## Pt2RhIn in I4/mmm
r2SCAN results
energy above hull: 71 meV/atom
cohesive energy: 5.12 eV/atom
states at Fermi level: 0.74 per eV per atom
unenhanced Sommerfeld coefficient: 7.00 mJ/(mol K²)
density: 15.81 g/cm³
formation energy with spin-orbit coupling: -0.296 eV/atom

## Ti3Co2Ga3 in P-62m, (10-10) face, 5.7 Å film
PBEsol+DMFT results
electronic heat capacity coefficient γ: 19.512 mJ/(mol K²)

## Bi2PtO6 in P312
PET-MAD, harmonic, on a structure that the potential relaxed and DFT didn't results
ratio of the lowest phonon gap's upper edge to its lower (1 if there is no gap) by a learned potential: 1.42
zero-point energy by a learned potential: 60.2 meV per atom
vibrational entropy at 298 K by a learned potential: 209.7 J/(mol K)

## barium hexathiodiphosphate(IV) (Ba2P2S6) in P21/c
r2SCAN+rVV10 results
isochoric heat capacity (50 K): 69 J/(mol K)
isochoric heat capacity (100 K): 132 J/(mol K)
isochoric heat capacity (200 K): 190 J/(mol K)
isochoric heat capacity (298 K): 215 J/(mol K)
isochoric heat capacity (600 K): 239 J/(mol K)
isochoric heat capacity (1000 K): 246 J/(mol K)

## non-crystalline Hf28.8Sr11.2O42.6N17.4
r2SCAN+rVV10 results
remark: a learned potential made the glass
vibrational entropy at 300 K: 2.72 k_B per atom
zero-point energy: 62.3 meV/atom

## MgPd7Au4 in P-1
r2SCAN results
energy above hull: 6 meV/atom
cohesive energy: 3.92 eV/atom
states at Fermi level: 0.50 per eV per atom
unenhanced Sommerfeld coefficient: 14.2 mJ/(mol K²)
density: 13.59 g/cm³
formation energy with spin-orbit coupling: -0.250 eV/atom

## LiAsF6·H2O in Imma
r2SCAN results
isochoric heat capacity (50 K): 40 J/(mol K)
isochoric heat capacity (100 K): 84 J/(mol K)
isochoric heat capacity (200 K): 152 J/(mol K)
isochoric heat capacity (298 K): 190 J/(mol K)
isochoric heat capacity (600 K): 233 J/(mol K)
isochoric heat capacity (1000 K): 250 J/(mol K)

## Ta4Rh5In in P4/mmm
r2SCAN results
energy above hull: 30 meV/atom
cohesive energy: 6.65 eV/atom
states at Fermi level: 0.67 per eV per atom
unenhanced Sommerfeld coefficient: 15.7 mJ/(mol K²)
density: 14.23 g/cm³
formation energy with spin-orbit coupling: -0.508 eV/atom

## Rb6ScS4 in P63mc
r2SCAN+rVV10 results
energy above hull: 0.0 meV/atom
cohesive energy: 3.39 eV/atom
states at Fermi level: 0.12 per eV per atom
unenhanced Sommerfeld coefficient: 3.1 mJ/(mol K²)
density: 2.98 g/cm³

## K3Ce3PuSe8 in R-3m
r2SCAN+rVV10 results
energy above hull: 25 meV/atom
cohesive energy: 4.67 eV/atom
states at Fermi level: 1.07 per eV per atom
unenhanced Sommerfeld coefficient: 37.9 mJ/(mol K²)
density: 4.84 g/cm³
formation energy with spin-orbit coupling: -1.929 eV/atom

## Pu4Cl5F4 in I4/m
r2SCAN results
energy above hull: 0.0 meV/atom
cohesive energy: 4.83 eV/atom
states at Fermi level: 0.80 per eV per atom
unenhanced Sommerfeld coefficient: 24.7 mJ/(mol K²)
density: 7.99 g/cm³
formation energy with spin-orbit coupling: -2.969 eV/atom

## MnPd5P in P4/mmm
r2SCAN results
energy above hull: 0.0 meV/atom
cohesive energy: 4.40 eV/atom
states at Fermi level: 0.25 per eV per atom
unenhanced Sommerfeld coefficient: 4.06 mJ/(mol K²)
density: 9.83 g/cm³

## Ti2N2O in Cmc21
PET-OMAD-S (machine-learned potential) results
lowest optical phonon at the zone centre (negative if imaginary): 125.0 cm⁻¹
mean linear thermal expansion coefficient at 300 K: -4.587 10⁻⁶/K
mean Grüneisen parameter at 300 K: -0.707
heat capacity at constant pressure at 300 K: 89.40 J/(mol K)
entropy at 298.15 K: 89.95 J/(mol K)

## VWFe4 in P-3m1
r2SCAN results
energy above hull: 192 meV/atom
cohesive energy: 5.11 eV/atom
states at Fermi level: 0.97 per eV per atom
unenhanced Sommerfeld coefficient: 13.74 mJ/(mol K²)
density: 9.93 g/cm³
formation energy with spin-orbit coupling: 0.108 eV/atom

## Cr2SnTe4 in Fd-3m
r2SCAN+rVV10 results
energy above hull: 92 meV/atom
cohesive energy: 3.31 eV/atom
states at Fermi level: 0.60 per eV per atom
unenhanced Sommerfeld coefficient: 9.87 mJ/(mol K²)
density: 5.84 g/cm³
formation energy with spin-orbit coupling: -0.307 eV/atom

## Y2PdAgGa4 in Amm2
r2SCAN results
energy above hull: 31 meV/atom
cohesive energy: 4.01 eV/atom
states at Fermi level: 0.26 per eV per atom
unenhanced Sommerfeld coefficient: 4.80 mJ/(mol K²)
density: 7.43 g/cm³

## Zr6SnBi in Pm-3
r2SCAN results
energy above hull: 41 meV/atom
cohesive energy: 5.29 eV/atom
states at Fermi level: 1.30 per eV per atom
unenhanced Sommerfeld coefficient: 24.56 mJ/(mol K²)
density: 7.99 g/cm³
formation energy with spin-orbit coupling: -0.316 eV/atom

## ruthenium oxide (RuO2) in P42/mnm, +1.5% uniaxial strain along [100]
PBEsol+DMFT results
electronic heat capacity coefficient γ: 13.965 mJ/(mol K²)
experiment: RuO2 (P42/mnm): Sommerfeld coefficient 5.13 mJ/(mol K²) (from 1.1 to 10 K, from the heat capacity, on a single crystal)

## PaFeNiH6 in P-6m2
r2SCAN results
energy above hull: 51 meV/atom
cohesive energy: 3.53 eV/atom
states at Fermi level: 0.26 per eV per atom
unenhanced Sommerfeld coefficient: 5.58 mJ/(mol K²)
density: 8.64 g/cm³
formation energy with spin-orbit coupling: -0.231 eV/atom

## Sr2GdCu2TaO8 in I4/mcm
a learned potential, harmonic, on a structure that the potential relaxed and DFT didn't results
ratio of the lowest phonon gap's upper edge to its lower (1 if there is no gap) by a learned potential: 1.1
zero-point energy by a learned potential: 56.5 meV per atom
vibrational entropy at 298 K by a learned potential: 328 J/(mol K)

## CaPd4GaSn2 in R-3m
r2SCAN results
energy above hull: 85 meV/atom
cohesive energy: 4.09 eV/atom
states at Fermi level: 0.38 per eV per atom
unenhanced Sommerfeld coefficient: 7.20 mJ/(mol K²)
density: 8.46 g/cm³
formation energy with spin-orbit coupling: -0.608 eV/atom

## Cd2BeSeTe2 in Imm2
PBEsol results
lowest optical phonon at the zone centre (negative if imaginary): 32.99 cm⁻¹
mean linear thermal expansion coefficient at 300 K: 5.805 10⁻⁶/K
mean Grüneisen parameter at 300 K: 0.622
heat capacity at constant pressure at 300 K: 140.88 J/(mol K)
entropy at 298.15 K: 240.48 J/(mol K)

## Ni3TeO8 in P2
r2SCAN+U results
isochoric heat capacity (50 K): 17 J/(mol K)
isochoric heat capacity (100 K): 70 J/(mol K)
isochoric heat capacity (200 K): 166 J/(mol K)
isochoric heat capacity (298 K): 220 J/(mol K)
isochoric heat capacity (600 K): 275 J/(mol K)
isochoric heat capacity (1000 K): 290 J/(mol K)

## non-crystalline Bi-Ga-Pb-O (cation ratio Bi:Ga:Pb = 68:22:10)
r2SCAN+rVV10 results
remark: a learned potential made the glass
vibrational entropy at 300 K: 3.42 k_B per atom
zero-point energy: 52.3 meV/atom